## SiPd2 (P-62m, Z = 3, diffraction)
Experimental results
cell volume V: 125.5 Å³, or 13.94 Å³ per atom

## ThBe13 (NaZn13 type (D2_3), Fm-3c, 112 atoms per cell)
Experimental results
cell volume V: 1125 Å³, or 10.04 Å³ per atom

## HfNiSn (F-43m, Z = 4, quoted from Jeitschko)
Experimental results
cell volume V: 225.1 Å³, or 18.76 Å³ per atom

## LaNi2 (Fd-3m, Z = 8, diffraction)
Experimental results
cell volume V: 390.9 Å³, or 16.29 Å³ per atom

## FePd3 (Cu3Au type, Pm-3m, 4 atoms per cell, X-ray diffraction)
Experimental results
cell volume V: 57.29 Å³, or 14.32 Å³ per atom

## ScPtGa (Pnma, Z = 4, Guinier powder XRD)
Experimental results
cell volume V: 205.4 Å³, or 17.12 Å³ per atom

## Fe5PB2 (tetragonal Cr5B3 type, I4/mcm, 32 atoms per cell, 300 K, powder XRD)
Experimental results
cell volume V: 311.7 Å³, or 9.74 Å³ per atom

## Ga2Th3 (Si2U3 type, P4/mbm, Z = 2)
Experimental results
cell volume V: 270.9 Å³, or 27.09 Å³ per atom

## PbO2 (fluorite, Fm-3m, Z = 4)
Experimental results
cell volume V: 153 Å³, or 12.75 Å³ per atom

## Fe2TiO4 (spinel, Fd-3m, Z = 8)
Experimental results
cell volume V: 618.7 Å³, or 11.05 Å³ per atom

## NH4F (wurtzite, P63mc, Z = 2, X-ray diffraction)
Experimental results
cell volume V: 122.2 Å³, or 10.19 Å³ per atom

## NdCoO3 (perovskite, Pm-3m, Z = 1)
Experimental results
cell volume V: 53.88 Å³, or 10.78 Å³ per atom

## CuZn (β' (B2), Pm-3m, Z = 1, stable below about 450 °C)
Experimental results
cell volume V: 25.91 Å³, or 12.95 Å³ per atom

## CsBrF6 (R-3, hexagonal axes, Z = 3, diffraction)
Experimental results
cell volume V: 419.5 Å³, or 17.48 Å³ per atom

## Li2Sm2Ge3 (Cmcm, Z = 4, 200 K, diffraction)
Experimental results
cell volume V: 553.1 Å³, or 19.75 Å³ per atom

## Cs2NaFeCl6 (Fm-3m, 40 atoms per cell, 295 K, powder X-ray diffraction)
Experimental results
cell volume V: 1106 Å³, or 27.64 Å³ per atom

## K2SnAs2S6 (P-3, Z = 1, 293 K, diffraction)
Experimental results
cell volume V: 281.5 Å³, or 25.59 Å³ per atom

## H3C5SBrO (P21/c, Z = 4, 100 K, diffraction)
Experimental results
cell volume V: 600 Å³, or 13.64 Å³ per atom

## NiAsS (gersdorffite, P213, Z = 4, 299 K, X-ray diffraction)
Experimental results
cell volume V: 184.5 Å³, or 15.38 Å³ per atom

## Sr2FeO3F (P4/nmm, Z = 2, 293 K, diffraction)
Experimental results
cell volume V: 196.6 Å³, or 14.05 Å³ per atom

## YOCl (trigonal, YOF type, R-3m, hexagonal axes, 18 atoms per cell, single crystal)
Experimental results
cell volume V: 345.1 Å³, or 19.17 Å³ per atom

## Ag (Fm-3m, 4 atoms per cell)
Experimental results
cell volume V: 68.92 Å³, or 17.23 Å³ per atom

## Dy2H4S3O12 (C2/c, 84 atoms per cell, 296 K, diffraction)
Experimental results
cell volume V: 996.2 Å³, or 11.86 Å³ per atom

## Zn8P12N24Se2 (cubic, I-43m, Z = 1)
Experimental results
cell volume V: 559.3 Å³, or 12.16 Å³ per atom